{"compound": "luzonite-type In3GaAs4", "space_group": "P-43m", "method": "hybrid DFT (HSE06)", "calculated direct gap E_g^dir [eV]": 0.58, "calculated SOC-corrected band gap [eV]": 0.46, "calculated SOC-corrected minimum direct gap [eV]": 0.46, "lab value": "In0.75Ga0.25As (alloy, F-43m): band gap 0.57 eV (12 K, band-to-band photoluminescence peak); In3GaAs4 (alloy, F-43m): band gap 0.57 eV (13 K, photoluminescence)"}
{"compound": "rhombohedral Bi2Te3", "space_group": "R-3m", "system": "on the r2SCAN+rVV10 structure", "method": "CAM-B3LYP", "calculated direct gap E_g^dir [eV]": 2.87, "lab value": "smallest direct gap 0.18 eV"}
{"compound": "GeNa2S3", "space_group": "P21/c", "method": "hybrid DFT (HSE06)", "calculated direct gap E_g^dir [eV]": 3.65, "calculated SOC-corrected band gap [eV]": 3.65}
{"compound": "Cl6CoMnTl2", "space_group": "P-1", "method": "hybrid DFT (HSE06)", "calculated direct gap E_g^dir [eV]": 4.04, "calculated SOC-corrected band gap [eV]": 3.96}